crystal & space group & case & method & average volume per atom [Å3/atom] & experiment \\
\hline
tetragonal FeAlGe & P4/nmm & - & vdW-DF3-opt1 & 14.0 & - \\
LuInC3N6 & R3c & - & rev-vdW-DF2 & 14.9 & - \\
cubic ScHfZnAl & F-43m & - & r²SCAN & 18.4 & - \\
orthorhombic TaV$_{2}$Si$_{6}$ & C222 & at 7.5 GPa & SG4 & 12.7 & - \\
monoclinic Ca$_{3}$SnO$_{4}$ & P2$_{1}$/m & - & r²SCAN & 16.2 & - \\
Ba3Y2TcO9 & P-3m1 & - & r²SCAN & 15.4 & - \\
triclinic ZnMo$_{2}$O$_{4}$ & P-1 & - & r2SCAN+U & 12.8 & - \\
tetragonal Li$_{2}$BeGeS$_{4}$ & I-4 & - & r²SCAN & 18.4 & - \\
rock-salt ThP & - & - & r²SCAN & 25.3 & volume 24.62 Å³/atom (diffraction) \\
monoclinic KPuGeO$_{5}$ & C2/c & - & r²SCAN & 15.5 & - \\
monoclinic RuMo$_{3}$ & P2$_{1}$/m & at 6 GPa & r²SCAN & 15.0 & - \\
MgHg2S3 & Cc & - & SevenNet-0 (machine-learned potential) & 25.7 & - \\
orthorhombic AcSbO$_{2}$Se & Cmcm & - & r²SCAN & 19.8 & - \\
orthorhombic Ca$_{5}$Sb$_{2}$Te$_{2}$ & Cmce & - & r2SCAN+rVV10 & 31.1 & - \\
hexagonal Mg$_{2}$Cu$_{3}$Si & P6$_{3}$/mmc & - & r²SCAN & 14.0 & - \\
monoclinic Sr$_{3}$In$_{2}$Ga$_{2}$ & C2/m & - & r²SCAN & 31.1 & - \\
monoclinic AgCuIn$_{2}$Te$_{2}$S$_{2}$ & C2 & - & r2SCAN+rVV10 & 26.7 & - \\
Ca2Ni3CuSiGe & P3m1 & - & r²SCAN & 17.3 & - \\
ZnIn2O4 & R3m & - & rVV10 & 13.7 & - \\
triclinic HgAl$_{2}$TeSe$_{3}$ & P1 & - & r2SCAN+rVV10 & 27.2 & - \\
Cs4PtAu2 & I-42d & - & HSEsol & 40.4 & - \\
TiMo7 & P4/mmm & - & r²SCAN & 15.6 & - \\
orthorhombic WRu$_{3}$ & Pmmn & - & r2SCAN+SOC & 14.1 & - \\
rhombohedral Pb$_{4}$CdS$_{5}$ & R-3m & - & GGA-PBEsol & 24.4 & - \\